Computed values

With r2SCAN meta-GGA, we obtain for Ca2Cu3AgAs4 (P-4m2, tetragonal) a L* (CIELAB colour) of 68, a redness (a*) of -4, a colour coordinate b* of -1 and a chroma in the CIE L*a*b* colour space of 4.

Calculations on AlB2-type VB2 (P6/mmm) (+3% uniaxial strain along [0001]) with DFT (PBEsol) yield a near-Fermi-level density of states (DOS, window half-width ≈ 0.2 eV) of 0.438 states/eV per atom, a Fermi velocity averaged over the Fermi surface of 4.662 10⁵ m/s, a strain energy per atom of 9.454 meV/atom and a stress along the uniaxial loading direction (positive for tension) of 13.22 GPa.

Calculations on HfPd3 (Pm-3m, cubic) with r2SCAN meta-GGA yield a B0 of 197 GPa.

Calculations on manganese substituting for molybdenum in orthorhombic aluminum molybdate (site 8d at 0.15 0.1 0.38) with r2SCAN with HSE06 band edges yield an emission FWHM at room temperature for hole capture in charge state -1 of 0.66 eV.

Calculations on BaAuS6 (P-1, triclinic) with r2SCAN+rVV10 yield a barium electric field gradient (Vzz) of 7.20 ×10²¹ V/m², an EFG asymmetry (Ba) of 0.37, a magnitude of CQ(Ba) of 41.1 MHz and a highest pure quadrupole resonance frequency of barium of 21.0 MHz.

With r2SCAN meta-GGA, we obtain for TiCuSn (P63/mmc) a magnitude of ms(Ti) with SOC of 0.41 μB.

Calculations on PbTi3O7 (P21/m, monoclinic) with HSE06 hybrid DFT yield a Δn at 193 nm (HSE06 bands) of 0.389 and a n(193 nm, HSE06) of 2.60.

With r2SCAN meta-GGA, we obtain for LuCu2Si2 (I4/mmm, tetragonal) a percentage lattice strain Δa/a at 1% volume dilatation of 0.37 and a percentage change in lattice constant c for a volume change of 1% of 0.26.

With HSE06 hybrid DFT, we obtain for EuAgTeF (P4/nmm) (+3% uniaxial strain along [110]) a calculated energy band gap of 1.88 eV.

Calculations on Mn2Te3O8 (C2/c) with r2SCAN+U yield a B0 of 44 GPa.

Calculations on K3AgTe (P63/m, hexagonal) with SevenNet-l3i5 (machine-learned potential) yield an E_form of -0.67 eV/atom.

With r2SCAN meta-GGA, we obtain for Mg2ZrRh3 (P4/mmm, tetragonal) a spectral reflectance R(λ) at 450 nm of 46 %, a spectral reflectance R(λ) at 550 nm of 49 %, a spectral reflectance R(λ) at 633 nm of 55 % and a spectral reflectance R(λ) at 650 nm of 56 %.

Calculations on La2CuPdO6 (P21/c) with HSE06 hybrid DFT yield a calculated energy band gap of 1.01 eV.

With r2SCAN+rVV10, we obtain for NbP (001) grown on In2S3 (001) a minimum distance across the interface d_min of 2.35 Å.

Calculations on Hf2GaBi3 (P-4m2, tetragonal) with r2SCAN meta-GGA (remark: metallic, and in good metals electrons carry most of the heat) yield a bulk-to-shear modulus ratio of 1.68, a speed of longitudinal sound waves of 3.58 km s⁻¹, a vt of 2.06 km s⁻¹, a mean sound velocity vm of 2.29 km s⁻¹, a Debye temperature TD of 236 K and a minimum lattice thermal conductivity of 0.51 W/m-K.

Calculations on a tellurium-site vacancy in lanthanum oxytelluride (I4/mmm, tetragonal) with r2SCAN with HSE06 band edges (remark: further charges may be stable) yield a number of unpaired electrons per defect of charge +2 of 0.00, a number of unpaired electrons per defect of charge +1 of 1 and a number of unpaired electrons per defect of charge 0 of 0.00.

Calculations on TaNbSi2As2 (P4mm) with r2SCAN meta-GGA yield a single-crystal elastic constant C11 of 303 GPa, a single-crystal elastic constant C12 of 94.9 GPa, a single-crystal elastic constant C13 of 88.9 GPa, a single-crystal elastic constant C33 of 328 GPa, a single-crystal elastic constant C44 of 86.6 GPa and a single-crystal elastic constant C66 of 149 GPa.

With r2SCAN meta-GGA, we obtain for NiRh2Pd (P4/mmm) an atomic volume of 13.5 A^3/atom.

With r2SCAN+U+rVV10 shifted to the HSE06 gap, we obtain for Na2Mn2(C2O4)(SO3)2·2H2O (C2/c, monoclinic) a refractive index nb at 589 nm of 1.60, a refractive index n for 589 nm light polarised normal to (001) of 1.65 and a refractive index n along [100] at λ = 589 nm of 1.69.

Calculations on Zr2Pd3Cu2 (C2/m, monoclinic) with r2SCAN meta-GGA (remark: metallic, and in good metals electrons carry most of the heat) yield a bulk-to-shear modulus ratio of 2.91, a speed of longitudinal sound waves of 4.94 km s⁻¹, a vt of 2.40 km s⁻¹, a mean sound velocity vm of 2.70 km s⁻¹, a Debye temperature TD of 320 K and a minimum lattice thermal conductivity of 0.86 W/m-K.

With DFT (PBEsol), we obtain for Cs2Cd3Te4 (Ibam, orthorhombic) an a-axis lattice constant of 6.699 Å, a lattice constant b of 13.112 Å and a unit-cell parameter c of 15.293 Å. In the lab, it shows a = 6.667, b = 13.01, c = 15.39 Å (diffraction, on the paper's own axes).

With r2SCAN meta-GGA, we obtain for double perovskite Cs2KAgF6 an E_above_hull of 0.0 meV/atom, a crystal binding energy relative to isolated atoms of 3.41 eV/atom and a density ρ of 4.48 g/cm³.

With r2SCAN meta-GGA, we obtain for Sn2ClF5 (I4mm, tetragonal) (on the lattice of Pb2ClF5) a min. optical phonon freq. at Γ (imag. as negative) of 19.60 cm-1.

With r2SCAN meta-GGA, we obtain for Ba6AuIn (R-3) a single-crystal elastic constant C15 of 1.6 GPa.

Calculations on InGa3NAs3 (Pm) (+2% biaxial strain in the (010) plane) with r2SCAN meta-GGA yield a min. optical phonon freq. at Γ (imag. as negative) of 61.07 cm-1.

Calculations on Rb2Mg3NbF12 (R-3m, rhombohedral) with HSE06 hybrid DFT yield a magnitude of the largest Nb magnetic moment within atomic spheres of 0.49 μB.

Calculations on holes in CsCuF4 (I4/mcm, tetragonal) with r2SCAN+SOC (remark: The holes are so heavy that they may hop rather than move in bands, which the calculation assumes) yield a maximum power factor per unit relaxation time (PF/τ) at room temperature of 3.4 ×10¹⁰ W/(m K² s), a maximum power factor per unit relaxation time (PF/τ) at 600 K of 3.0 ×10¹⁰ W/(m K² s) and a maximum power factor per unit relaxation time (PF/τ) at 900 K of 2.5 ×10¹⁰ W/(m K² s).

With r2SCAN meta-GGA, we obtain for ordered ScIn0.25Ga0.75 (Pmm2, orthorhombic) a Sc 3d partial density of states at the Fermi level per eV per Sc atom of 1.08, an In 5s partial density of states at the Fermi level per eV per In atom of 0.016, an In 5p partial density of states at the Fermi level per eV per In atom of 0.33, a Ga 4s partial density of states at the Fermi level per eV per Ga atom of 0.012 and a Ga 4p partial density of states at the Fermi level per eV per Ga atom of 0.29.

With r2SCAN+rVV10, we obtain for Al-doped TiO2 glass (9 cation % Al) (remark: a learned potential made the glass) a density ρ of 3.93 g/cm³.

Calculations on Ra2BiCmO6 (C2/m) with r2SCAN shifted to the HSE06 gap yield an index of refraction at 589 nm approximately perpendicular to the bc-plane of 2.42, an index of refraction at 14° to the b-axis for a wavelength of 589 nm of 2.42 and a RI at 589 nm (14° from the c axis) of 2.43.

Calculations on C11H11NO3 (P-1) with r2SCAN+rVV10 yield a single-crystal elastic constant C11 of 25.1 GPa, a single-crystal elastic constant C12 of 13.3 GPa, a single-crystal elastic constant C13 of 6.5 GPa, a single-crystal elastic constant C22 of 20.4 GPa, a single-crystal elastic constant C23 of 11.8 GPa and a single-crystal elastic constant C33 of 26.2 GPa.

Calculations on KAlSnPbO6 (R3, rhombohedral) with mBEEF yield an atomic volume of 12.8 A^3/atom.